DFT results

F3O4PSn3 in R3 by r2SCAN+rVV10 -> maximum phonon frequency ω_max at the Gamma point (no NAC) 1051 cm-1, Raman efficiency of the most intense line between 120 and 400 cm⁻¹ 61.5 10⁻⁹ per cm and steradian, total Raman dS/dΩ (non-LO modes, 120–400 cm⁻¹) 186.4 10⁻⁹ per cm and steradian, peak area of the strongest Raman mode in the 120–400 cm⁻¹ region normalized to the area of the entire spectrum 11 %; vs experimental value: highest zone-centre phonon = 1058 cm⁻¹ (powder, FTIR absorption in KBr)